Al₇CrH₄O₁₄ (P1) by r²SCAN+U → mass per unit volume 3.88 g/cm3, energy above the convex hull of competing phases 30 meV per atom
B₂BaC₅ (C2) by PBEsol → mass per unit volume 3.45 g/cm3
rock-salt NSc by PBEsol (remark: without LO-TO splitting) → highest phonon wavenumber at q = 0 (without LO–TO splitting) 304 cm^-1; vs measured: NSc (Fm-3m): highest zone-centre phonon 340.7 cm⁻¹ (film, spectroscopic ellipsometry)
BTa₂ (Cmcm) by PBE → ΔE_f -0.55 eV/atom
Se₂Ta (P6₃/mmc), two-dimensional crystal, 3 layers thick by optB88-vdW → cleavage energy 0.42 J m-2
Fe₂Mn₃ (I4/mmm) by PET-OMat-S (machine-learned potential) (remark: not the ground state) → minimum optical phonon frequency ω_min at the Γ point (imaginary modes negative) 159.5 cm^-1
A15 Nb3Sn (Pm-3n) by PBE → mass per unit volume 8.77 g/cm3, energy above the convex hull of competing phases -90 meV per atom, cohesive energy per atom 6.21 eV/atom, density of states at the Fermi energy 1.91 per eV per atom; vs measured: density 8.92 g/cm³ (Cr3Si type, from X-ray cell, X-ray density)
CNNaO (R3m), +1.5% isotropic strain within the (0001) plane by LDA → atomic volume 13.3 Å³ per atom; vs measured: unstrained CNNaO (R3m): volume 13.93 Å³/atom (diffraction)
Be₃O₄Sr (P-62c), neutral O vacancy (VO) (3-fold site), 48-atom supercell by PBE → average displacement of first-nearest-neighbor atoms away from the defect site -0.007 angstrom, maximum atomic displacement in the host lattice 0.082 angstrom
P₆PdRu (C2/m) by r2SCAN → mass per unit volume 4.96 g/cm3, cohesive energy per atom 4.31 eV/atom, density of states at the Fermi energy 0.066 per eV per atom
MoP (P-6m2), -1.5% uniaxial strain along [11-20] by PBEsol → minimum optical phonon frequency ω_min at the Γ point (imaginary modes negative) 412.9 cm^-1, electron-phonon coupling parameter 0.268, electron MFP at 300 K 11.38 nm
Cl₆Cs₂Pb (Fm-3m), (111)-oriented surface by band alignment in G0W0 (on r²SCAN's bands) → surface G0W0 ionization potential 8.71 eV, EA (G0W0, most stable surface) 5.12 eV
SrPb (P4/mmm) by PBE → calculated band gap 0.00 eV
half-Heusler CuMgSb (F-43m) by r2SCAN → mass per unit volume 5.89 g/cm3, energy above the convex hull of competing phases -52 meV per atom, cohesive energy per atom 3.05 eV/atom, density of states at the Fermi energy 0.11 per eV per atom
IIrLa₂ (R-3m) by PBEsol → electrical resistivity of a square nanowire 8 nm wide at 300 K 58.3 μΩ·cm
Re4RuAl2 (I4/mmm) by r2SCAN → mass per unit volume 15.05 g/cm3, energy above the convex hull of competing phases 72 meV per atom, cohesive energy per atom 6.51 eV/atom, density of states at the Fermi energy 0.57 per eV per atom